Simulation summary

* monoclinic Rb4CO2(C2O4)2 (P2/m): r²SCAN theoretical minimum direct band gap 3.51 eV
* monoclinic Sr(SeCN)2 (C2/c): HSE06 theoretical minimum direct band gap 4.46 eV
* rhombohedral Na3RhTe6 (R-3c): HSE06 theoretical minimum direct band gap 0.89 eV
* tetragonal Li4UO5 (I4/m): HSE06 theoretical minimum direct band gap 4.10 eV
* monoclinic Cr2UWO8 (P2): HSE06 theoretical minimum direct band gap 0.90 eV
* Li2PbSiS4 (I-42m): HSE06 theoretical minimum direct band gap 3.12 eV, ρ 3.87 g/cm³, formation energy with respect to competing phases 1 meV/atom [experimental value: band gap = 2.51 eV (tetragonal)]
* InOOH-type scandium oxyhydroxide: r2SCAN+rVV10 theoretical minimum direct band gap 5.08 eV
* tetragonal Ac2ZnO4 (I4/mmm): HSE06 theoretical minimum direct band gap 2.80 eV, ρ 8.67 g/cm³
* trigonal BiPoI (P3m1): HSE06 theoretical minimum direct band gap 1.14 eV
* monoclinic Cu2ZnGa2Se5 (C2): HSE06 theoretical minimum direct band gap 1.40 eV, ρ 5.39 g/cm³, formation energy with respect to competing phases 14 meV/atom
* rhombohedral NaGeI3 (R3c): HSE06 theoretical minimum direct band gap 2.28 eV
* rhombohedral PbPtBr6 (R-3): HSE06 theoretical minimum direct band gap 2.01 eV
* PaO(IO4) (P21): HSE06 theoretical minimum direct band gap 4.31 eV, theoretical band-gap energy (incl. SOC) 3.96 eV
* rhombohedral NiTiF6 (R-3): r²SCAN theoretical minimum direct band gap 2.84 eV
* monoclinic cesium tetrafluoroarsenate(III) (P21): HSE06 theoretical minimum direct band gap 5.80 eV
* monoclinic MgSbSe2I (C2/m): r2SCAN+rVV10 theoretical minimum direct band gap 1.60 eV
* monoclinic Ho2(BF4)3F3 (C2): HSE06 (remark: 4f levels left out) theoretical minimum direct band gap 9.29 eV
* gamma-nickel orthosilicate: GGA-PBE theoretical minimum direct band gap 1.31 eV
* CsVBr3 (P63/mmc): r²SCAN theoretical minimum direct band gap 2.46 eV
* α-lithium gallate: r²SCAN theoretical minimum direct band gap 5.08 eV [experimental value: LiGaO2 (Pna21): band gap = 5.6 eV (powder, optical band gap)]
* monoclinic La2BeO4 (P21/m): HSE06 theoretical minimum direct band gap 5.63 eV
* orthorhombic antimony(III) oxide (Cmc21): HSE06 theoretical minimum direct band gap 3.85 eV, theoretical band-gap energy (incl. SOC) 3.84 eV [experimental value: Sb2O3 (Pccn): optical gap = 3.32 eV (taking the transition as direct, at an unstated temperature, by diffuse reflectance, on a powder); Sb2O3 (senarmontite, Fd-3m): band gap = 4.2 eV]
* rhombohedral Sn3PI3 (R3m): HSE06 theoretical minimum direct band gap 1.22 eV
* cubic antiperovskite Na3OCl: HSE06+D3 theoretical minimum direct band gap 3.79 eV, ρ 2.38 g/cm³, formation energy with respect to competing phases 19 meV/atom
* Rb3GeOS2 (C2/m): HSE06 theoretical minimum direct band gap 3.38 eV
* Rb2LiGaBr6 (Fm-3m): HSE06 theoretical minimum direct band gap 2.42 eV
* GeSe (Cmc21): HSE06 theoretical minimum direct band gap 1.35 eV [experimental value: GeSe (Pnma): smallest direct gap = 1.15 eV (single crystal, room-temperature absorption)]
* orthorhombic NiReCl6 (Fdd2): r2SCAN+rVV10 theoretical minimum direct band gap 1.98 eV
* monoclinic Ni5Pt2O10 (C2/m): r2SCAN+U theoretical minimum direct band gap 1.21 eV
* hexagonal CsNa2Zn3As3 (P63/mcm): HSE06 theoretical minimum direct band gap 0.94 eV
* cubic NaLiS (P213): vdW-DF3-opt2 theoretical minimum direct band gap 2.85 eV
* tetragonal RbTaOCl4 (P4): HSE06 theoretical minimum direct band gap 4.45 eV, theoretical band-gap energy (incl. SOC) 4.19 eV